Computed values

Within DFT (PBEsol), MoSTe (F-43m) is found to have a lowest ω_opt(Γ) (< 0 if imaginary) of 84.64 cm⁻¹, a mean linear expansion coefficient α at 300 K of 8.595 ppm/K, a mean Gruneisen parameter ⟨γ⟩ (300 K) of 0.913, a CP(T = 300 K) of 69.78 J/(mol K) and an entropy at 298.15 K of 97.35 J/(mol K).
Within a learned potential, harmonic, on a structure that the potential relaxed and DFT didn't, Li3Ca4IrN4 (Pmmm) is found to have a zero-point energy from a machine-learned potential of 60.5 meV/atom and a MLIP vibrational entropy S_vib at 298 K of 256 J/(mol K).
Within DFT (PBEsol), rock salt yttrium monosulfide (YS) (Fm-3m) (under 1 GPa pressure) is found to have a mean linear expansion coefficient α at 300 K of 10.27 ppm/K, a mean Gruneisen parameter ⟨γ⟩ (300 K) of 1.760, a CP(T = 300 K) of 46.78 J/(mol K) and an entropy at 298.15 K of 58.96 J/(mol K).
Within a learned potential, harmonic, at constant volume, on a structure that the potential relaxed and DFT didn't, PbBi2TeO6 (Cmc21) is found to have a harmonic phonon heat capacity at 298 K calculated with a machine-learned potential of 209 J/(mol K).
Within DFT (PBEsol), HfTaB4 (Pmmm) is found to have a mean linear expansion coefficient α at 300 K of 5.586 ppm/K, a mean Gruneisen parameter ⟨γ⟩ (300 K) of 1.693, a CP(T = 300 K) of 98.40 J/(mol K) and an entropy at 298.15 K of 88.50 J/(mol K).
Within PET-OMAD-S (machine-learned potential), thallium bismuth sulfide (TlBiS2) (R-3m) is found to have a lowest ω_opt(Γ) (< 0 if imaginary) of 42.18 cm⁻¹, a mean linear expansion coefficient α at 300 K of 24.33 ppm/K, a mean Gruneisen parameter ⟨γ⟩ (300 K) of 2.030, a CP(T = 300 K) of 100.72 J/(mol K) and an entropy at 298.15 K of 181.40 J/(mol K).
Within r2SCAN, harmonic, at constant volume, YPt2Be2C (I4/mmm) is found to have a lattice specific heat at 298 K in the harmonic approximation (r2SCAN) of 119.4 J/(mol K).
Within PET-OMat, quasi-harmonic to first order, at constant pressure, on a structure that the potential relaxed and DFT didn't, LiCoF4 (Cmmm) is found to have a constant-pressure heat capacity at 300 K from a machine-learning potential of 132.6 J/(mol K).
erbium orthoborate (ErBO3) (R-3c) was studied in PBEsol, quasi-harmonic to first order, at constant pressure, where its PBEsol specific heat at constant pressure at 300 K equals 83.0 J/(mol K).
layered LiRhO2 was studied in DFT (PBEsol), where its entropy at 298.15 K equals 69.04 J/(mol K).
Within PET-OMAD-S (machine-learned potential), ordered K2Se0.75S0.25 (Pm-3m) is found to have a mean linear expansion coefficient α at 300 K of 31.98 ppm/K, a mean Gruneisen parameter ⟨γ⟩ (300 K) of 1.513, a CP(T = 300 K) of 76.29 J/(mol K) and an entropy at 298.15 K of 130.83 J/(mol K).
RbLiSe (P4/nmm) was studied in DFT (PBEsol), where its lowest ω_opt(Γ) (< 0 if imaginary) equals 68.27 cm⁻¹, its mean linear expansion coefficient α at 300 K equals 28.59 ppm/K, its linear thermal expansion coefficient perpendicular to the c axis at 300 K equals 29.78 ppm/K, its αc at 300 K equals 26.21 ppm/K, its mean Gruneisen parameter ⟨γ⟩ (300 K) equals 1.354 and its CP(T = 300 K) equals 72.51 J/(mol K).
LiSbTe2 (R-3m) (temperature: 300) was studied in self-consistent phonons (a learned potential corrected by PBEsol, on DFT's structure as the potential relaxed it when warm), where its SCPH phonon free energy at 300 K using a machine-learned potential corrected to PBEsol equals -56.6 meV/atom, its vibrational entropy at 300 K (SCPH, PBEsol-corrected ML potential) equals 174.8 J/(mol K) and its dynamical stabilization temperature (SCPH, PBEsol-corrected potential) equals 0.0 K.
Within PBEsol, harmonic, BaNbO3F (Cmc21) is found to have an edge ratio ν_high/ν_low of the lowest-frequency vibrational band gap calculated with PBEsol (1 if no gap opens) of 1.01, a PBEsol zero-point energy of 56.9 meV/atom and a phonon entropy at 298 K calculated with the PBEsol functional of 145.2 J/(mol K).
Measurements on LiI (Fm-3m) find a linear thermal expansion coefficient of 59.4 10⁻⁶/K (300 K), a Grüneisen parameter of 2.22 (298.15 K, thermodynamic), a heat capacity of 51 J/(mol K) (298.15 K, evaluated compilation) and a standard entropy of 86.8 J/(mol K) (298.15 K, evaluated compilation). cubic lithium iodide (LiI) was studied in PET-OMAD-S (machine-learned potential), where its mean linear expansion coefficient α at 300 K equals 36.44 ppm/K, its mean Gruneisen parameter ⟨γ⟩ (300 K) equals 1.542, its CP(T = 300 K) equals 50.20 J/(mol K) and its entropy at 298.15 K equals 83.50 J/(mol K).
BaLaTiO4 (P4/nmm) (double counting: following, kelvin: 600) was studied in PBEsol+DMFT at 600 K, where its magnetic-ion contribution to the states at the poorer edge of the DMFT gap (0 if there is no gap or a wide band sets it) equals 0.0 % and its electronic heat capacity coefficient by DMFT equals 25.9 mJ/(mol K²).
Within a learned potential, harmonic, on a structure that the potential relaxed and DFT didn't, NaBe4P3 (Cmcm) (element: Na) is found to have an upper edge divided by lower edge of the lowest-frequency gap in the phonon spectrum computed with a machine-learning force field (1 without a gap) of 1.06, a zero-point energy from a machine-learned potential of 65.5 meV/atom, a MLIP vibrational entropy S_vib at 298 K of 143.2 J/(mol K), an average vibrational frequency of Na from a machine-learning potential of 166 cm⁻¹ and a one-dimensional root-mean-square displacement of sodium at 298 K (MLIP) of 0.128 Å.
Experiment gives OsO2 (P42/mnm) at ambient pressure a heat capacity of 13.646 cal/(mol K) (298 K) and a standard entropy of 49.8 J/(mol K) (298.15 K). Experiment gives OsO2 (rutile, P42/mnm) at ambient pressure a linear thermal expansion coefficient of 0 10⁻⁶/K (along c, 298 K). Within PET-OMAD-S (machine-learned potential), OsO2 (P42/mnm) (at 2.5 GPa) is found to have a lowest ω_opt(Γ) (< 0 if imaginary) of 155.4 cm⁻¹, a mean linear expansion coefficient α at 300 K of 1.907 ppm/K, a mean Gruneisen parameter ⟨γ⟩ (300 K) of 0.585, a CP(T = 300 K) of 53.79 J/(mol K) and an entropy at 298.15 K of 52.38 J/(mol K).
ordered NaI0.25Cl0.75 (Pm-3m) was studied in DFT (PBEsol), where its mean linear expansion coefficient α at 300 K equals 50.49 ppm/K, its mean Gruneisen parameter ⟨γ⟩ (300 K) equals 2.103, its CP(T = 300 K) equals 53.02 J/(mol K) and its entropy at 298.15 K equals 84.94 J/(mol K).
Within PET-OMAD-S (machine-learned potential), chalcopyrite silver aluminum disulfide (AgAlS2) (I-42d) is found to have a lowest ω_opt(Γ) (< 0 if imaginary) of 34.91 cm⁻¹, a mean linear expansion coefficient α at 300 K of 4.063 ppm/K, a mean Gruneisen parameter ⟨γ⟩ (300 K) of 0.492, a CP(T = 300 K) of 88.16 J/(mol K) and an entropy at 298.15 K of 126.28 J/(mol K).
In experiments on PbSe (Fm-3m), the heat capacity is 50 J/(mol K) (cubic, single crystal) and the standard entropy is 24.5 cal/(mol K) (NaCl type, 298 K). Within DFT (PBEsol), rock-salt PbSe (Fm-3m) is found to have a CP(T = 300 K) of 51.06 J/(mol K) and an entropy at 298.15 K of 101.56 J/(mol K).
LiMgIn2 (I4/mmm) was studied in r2SCAN, harmonic, where its first phonon band gap edge ratio from r2SCAN (upper/lower, 1 when there is no gap) equals 1.2, its zero-point energy (r2SCAN) equals 27.8 meV/atom and its vibrational contribution to the entropy at 298 K using the r²SCAN functional equals 150.8 J/(mol K).
Within PET-OMAD-S (machine-learned potential), Li4BrCl3 (Pm-3m) is found to have a mean linear expansion coefficient α at 300 K of 38.71 ppm/K, a mean Gruneisen parameter ⟨γ⟩ (300 K) of 1.748, a CP(T = 300 K) of 197.04 J/(mol K) and an entropy at 298.15 K of 256.24 J/(mol K).
Within PET-OMAD, quasi-harmonic to first order, at constant pressure (on a structure that the potential relaxed and DFT didn't), ZrPtGe (F-43m) is found to have a constant-pressure heat capacity at 300 K from a machine-learning potential of 71.4 J/(mol K).
Ba2CoInO5 (Imma) was studied in PET-OMat, harmonic, at constant volume, on a structure that the potential relaxed and DFT didn't, where its harmonic phonon heat capacity at 298 K calculated with a machine-learned potential equals 193.5 J/(mol K).
Ca2MgNi3N3 (P-62m) was studied in r2SCAN, quasi-harmonic to first order, at constant pressure, with the electrons' part, if any, where its Cp(300 K) from r2SCAN equals 181.8 J/(mol K).
Within PET-OMat, anharmonic (SCPH), on a structure that the potential relaxed and DFT didn't, TlCuSb2Te4 (R3m) (temperature: 600) is found to have a vibrational free energy F_vib at T = 600 K (SCPH, ML potential) of -274.5 meV/atom, a SCPH vibrational entropy S_vib at 600 K (MLIP) of 553.6 J/(mol K), a minimum T with no imaginary phonon modes (SCPH + MLIP) of 0.0 K and a MLIP-based SCPH anharmonicity σ at T = 600 K excluding zero-point fluctuations of 0.50.
Within PBEsol, harmonic, at constant volume, CaGa (Cmcm) is found to have a harmonic Cv(298 K) from PBEsol of 48.0 J/(mol K).
Within r2SCAN+rVV10, harmonic, NiPdSb2 (P-3m1) (element: Sb) is found to have a first phonon band gap edge ratio from r2SCAN (upper/lower, 1 when there is no gap) of 1.05, a zero-point energy (r2SCAN) of 25.4 meV/atom, a vibrational contribution to the entropy at 298 K using the r²SCAN functional of 151.2 J/(mol K), a r2SCAN Sb-projected mean phonon frequency ⟨ω⟩ of 128 cm⁻¹, an average force constant of the Sb atoms from the r2SCAN meta-GGA of 130 N/m and a single-axis r.m.s. atomic displacement √⟨u²⟩ of Sb at T = 0 K (r2SCAN meta-GGA) of 0.0354 Å.
As measured, MgO (Fm-3m) has a linear thermal expansion coefficient of 13.5 10⁻⁶/K (approximate), a Grüneisen parameter of 1.54 (NaCl structure, thermodynamic), a heat capacity of 37.2 J/(mol K) (298 K, microcrystal) and a standard entropy of 26.95 J/(mol K) (298 K, microcrystal). Within DFT (PBE), MgO (Fm-3m) is found to have a mean linear expansion coefficient α at 300 K of 11.49 ppm/K, a mean Gruneisen parameter ⟨γ⟩ (300 K) of 1.583, a CP(T = 300 K) of 38.48 J/(mol K) and an entropy at 298.15 K of 28.94 J/(mol K).
When BiCl3 (phase not stated) is measured, the standard entropy is 177 J/(mol K) (298.15 K). Within a learned potential, harmonic, on a structure that the potential relaxed and DFT didn't, bismuth trichloride (BiCl3) (P-3) is found to have an upper edge divided by lower edge of the lowest-frequency gap in the phonon spectrum computed with a machine-learning force field (1 without a gap) of 1.24, a zero-point energy from a machine-learned potential of 27.4 meV/atom and a MLIP vibrational entropy S_vib at 298 K of 158.8 J/(mol K).
L12 TiPt3 (Pm-3m) was studied in r2SCAN, quasi-harmonic to first order, at constant pressure, with the electrons' part, if any, where its Cp(300 K) from r2SCAN equals 98.8 J/(mol K).